Computed values

crystal; symmetry; system; functional; remark; result; experiment
rhombohedral FeLaO3; -; -; hybrid DFT (HSE06); -; net moment 0.00 μB per atom; FeLaO3 (orthorhombic perovskite, Pnma): saturation moment per atom = 0.0088 μB (single crystal, in a saturating field, weak ferromagnetic moment of canted antiferromagnet, bulk)
CrBeNd3S7; P6_3; -; DFT (r2SCAN); -; "mean on site force constant (Nd) 125 N/m; mean on site force constant (Be) 122 N/m; mean on site force constant (Cr) 177 N/m; mean on site force constant (S) 120 N/m"; -
LiMgPO4; Pnma; -; hybrid DFT (HSE06); -; calculated band gap 7.60 eV; -
RhMg3Sr; P2_1/m; -; DFT (r2SCAN); -; resistivity times mean free path along worst axis 24.1 ×10⁻¹⁶ Ω m²; -
ZrY5N6; C2/m; -; DFT (r2SCAN); -; volume 14.1 Å³ per atom; -
SnPtRh; P6_3/mmc; -; DFT (r2SCAN); -; "states at the Fermi level per eV per atom of its element (Rh 4d) 0.46; states at the Fermi level per eV per atom of its element (Pt 5d) 0.26; states at the Fermi level per eV per atom of its element (Sn 5s) 0.021; states at the Fermi level per eV per atom of its element (Sn 5p) 0.17"; -
TbBr; R-3m; -; r2SCAN+rVV10; -; "field gradient Vzz (Br) 2.57 ×10²¹ V/m²; field gradient's asymmetry (Br) 0.00; quadrupole coupling size (Br) 19.2 MHz; highest NQR line (Br) 9.61 MHz"; -
Al2Co3Si3; P-1; -; hybrid DFT (HSE06); -; sizes of the largest moments within atomic spheres (Co) 0.74 μB; -
Al2BaP2; P2_1/c; -; HSE06 + SOC; -; undoped conductivity over relaxation time (900 K) 0.00076 ×10¹⁸ per Ω m s; -
Fe4Ge3; P-3m1; -; DFT (r2SCAN); -; volume 14.0 Å³ per atom; -
AgPd2Zr2; P4/mbm; -; DFT (r2SCAN); -; "permittivity at 633 nm (ε1) 2.9; permittivity at 633 nm (ε2) 16"; -
RbTl2InBr6; R-3; -; r2SCAN+rVV10; -; volume 36.4 Å³ per atom; -
Y3InN2; P63/mmc; -; Boltzmann equation in r2SCAN; "without scattering by electrons; metallic, and in good metals electrons carry most of the heat; the lattice part leaves out scattering by electrons, so may be too high"; "electronic thermal conductivity by Wiedemann Franz at 300 K (PBEsol) 27.00 W/(m K); ratio of the lattice thermal conductivity in r2SCAN at 300 K in the best direction to that in the worst 1.81; lattice thermal conductivity in r2SCAN at 300 K in the worst direction 3.40 W/(m K); mean lattice thermal conductivity at 300 K by the Boltzmann equation in r2SCAN 5.23 W/(m K)"; -
Zn2LaCsCl8; R-3; -; r2SCAN+rVV10; -; "electrons per atom (filled shells, Cs 5p) 6.0; band centre from the valence band top (filled shells, Cs 5p) -5.99 eV; electrons per atom (filled shells, La 5d) 1.5; electrons per atom (filled shells, La 4f) 0.2; band centre from the valence band top (filled shells, La 4f) -1.56 eV; electrons per atom (filled shells, Zn 3d) 10"; -
La2SrSe4; Fd-3m; T/K = 600; r2SCAN+rVV10; -; "lattice thermal conductivity 1.1 W/(m K); isotopically pure lattice thermal conductivity 1.1 W/(m K); lattice thermal conductivity in 100 nm grains 0.91 W/(m K); lattice thermal diffusivity 0.94 mm²/s; isochoric heat capacity 1.15 MJ/(m³ K); heat capacity weighted anharmonic linewidth percent of frequency 3.8"; -
PuAl2CeO6; C2; -; r2SCAN+U; -; net moment 0.60 μB per atom; -
AuCa2N; Cmcm; neutral missing N atom (v(N)), nitrogen chemical potential at its upper limit; r2SCAN+rVV10; -; defect formation energy 1.48 eV; -
BiHo2O2; I4/mmm; -; DFT (r2SCAN); -; "interband ε2 (3 eV) 1.3; interband ε2 (5 eV) 9.1"; -
Al2CS; I-42d; -; HSEsol; -; volume 15.0 Å³ per atom; -
Fe3CrZr2; R-3m; -; DFT (r2SCAN); "not the ground state; doubtful"; lowest optical phonon at the zone centre (negative if imaginary) 148.9 cm⁻¹; -
Bi7La2O14; P1; -; hybrid DFT (HSE06); -; calculated band gap 1.19 eV; -
K2YSbS4; P2/m; -; ωB97X; -; "calculated widest gap near the Fermi level 6.745 eV; calculated gap between filled and empty levels 6.745 eV"; -
La2CuIn8; P4/mmm; -; DFT (r2SCAN); metallic, and in good metals electrons carry most of the heat; "bulk over shear modulus 2.18; longitudinal sound speed 3.52 km/s; transverse sound speed 1.88 km/s; mean sound speed 2.10 km/s; Debye temperature 212 K; minimum lattice thermal conductivity 0.47 W/(m K)"; -
FeNi12Ga3; P4/mmm; -; DFT (r2SCAN); -; "mean Bader basin volume (Fe) 10.0 Å³; mean Bader basin volume (Ni) 11.1 Å³; mean Bader basin volume (Ga) 11.0 Å³"; -
CuYSrSe2S; Cmcm; -; GW (G0W0 from r2SCAN); -; "quasiparticle weight at valence top 0.73; quasiparticle weight at conduction bottom 0.79"; -
A-La2O3; -; Al–N complex (Al(La)–N(O)); PBE0; -; metastable transition level above valence band (+2/+1) 2.70 eV; -
Co9Ta2La; R-3m; -; DFT (r2SCAN); -; volume 13.4 Å³ per atom; -
Zn5CuY6; Cmmm; -; DFT (r2SCAN); -; resistivity times mean free path along worst axis 15.5 ×10⁻¹⁶ Ω m²; -
InAu3; Pmmn; -3% strain applied along the [001] axis; optB88-vdW; -; volume 19.0 Å³ per atom; unstrained InAu3 (Pmmn): volume = 17.98 Å³/atom (diffraction)
2H-FeAgO2; P6_3/mmc; -; r2SCAN+U; -; "rms displacement at 298 K (Ag, c) 0.069 Å; rms displacement at 298 K (Ag, perpendicular to c) 0.105 Å; rms displacement at 298 K (Fe, c) 0.082 Å; rms displacement at 298 K (Fe, perpendicular to c) 0.068 Å; rms displacement at 298 K (O, c) 0.073 Å; rms displacement at 298 K (O, perpendicular to c) 0.079 Å"; -
Rh6SrSi3As; P-6m2; -; DFT (r2SCAN); -; "states at the Fermi level per eV per atom of its element (Sr 4d) 0.24; states at the Fermi level per eV per atom of its element (Rh 4d) 0.38; states at the Fermi level per eV per atom of its element (Si 3p) 0.16; states at the Fermi level per eV per atom of its element (As 4s) 0.073; states at the Fermi level per eV per atom of its element (As 4p) 0.14"; -
IrSbP; P21/c; S on P's site, in the growth that favours it most; r2SCAN with HSE06 band edges; further charges may be stable; "formation energy with Fermi level at valence band top (charge +1) 0.08 eV; formation energy with Fermi level at valence band top (charge 0) 1.11 eV; formation energy with Fermi level at valence band top (charge -1) 2.13 eV"; -